- BaSr2MnS4 [Cmcm]: r²SCAN+rVV10 (remark: has imaginary modes; without LO-TO splitting) highest-frequency Γ mode without LO–TO splitting 344 cm^-1
- MoSSe [Cm]: HSE06+D3(BJ) (remark: without LO-TO splitting) highest-frequency Γ mode without LO–TO splitting 467 cm^-1; vs lab value: MoSSe (Janus 2H-type monolayer, P3m1): highest zone-centre phonon = 444 cm⁻¹ (monolayer, 10 K, Raman)
- Ga2SnF8 [P-3m1]: DFT (r2SCAN) (remark: has imaginary modes; without LO-TO splitting) highest-frequency Γ mode without LO–TO splitting 595 cm^-1
- monoclinic Ga2Se2Te2Zn [C2]: r²SCAN+rVV10 (remark: without LO-TO splitting) highest-frequency Γ mode without LO–TO splitting 238 cm^-1
- fluorite CaF2: vdW-DF-cx (remark: without LO-TO splitting) highest-frequency Γ mode without LO–TO splitting 321 cm^-1; vs lab value: highest zone-centre phonon = 323 cm⁻¹ (fluorite, single crystal, 300 K, Raman spectroscopy)
- tetragonal AgGa2PtSr [P4/nmm]: DFT-PBEsol (remark: without LO-TO splitting) highest-frequency Γ mode without LO–TO splitting 199 cm^-1
- trigonal GeInLaN2O2 [P3m1]: MACE-MPA-0 (machine-learned potential) (remark: without LO-TO splitting) highest-frequency Γ mode without LO–TO splitting 917 cm^-1
- PbO2 [C2/m]: DFT (r2SCAN) (remark: without LO-TO splitting) highest-frequency Γ mode without LO–TO splitting 636 cm^-1; vs lab value: PbO2 (P42/mnm): highest zone-centre phonon = 653 cm⁻¹ (Raman)
- orthorhombic BaBi3Pt [Pmn21]: SevenNet-l3i5 (machine-learned potential) (remark: without LO-TO splitting) highest-frequency Γ mode without LO–TO splitting 121 cm^-1
- trigonal Bi2O2S [P-3m1], biaxial ε_∥ = +2%, (0001) plane: AM05 (remark: without LO-TO splitting) highest-frequency Γ mode without LO–TO splitting 389 cm^-1
- AlB2-type CaSi2 [P6/mmm]: DFT (r2SCAN) (remark: without LO-TO splitting) highest-frequency Γ mode without LO–TO splitting 440 cm^-1; vs lab value: CaSi2 (layered Zintl phase, R-3m): highest zone-centre phonon = 415 cm⁻¹ (powder, Raman spectroscopy)
- tetragonal CuInO3SeSr2 [P4/nmm], with the lattice vectors of Sr2CuInO3S: MACE-MPA-0 (machine-learned potential) (remark: without LO-TO splitting) highest-frequency Γ mode without LO–TO splitting 615 cm^-1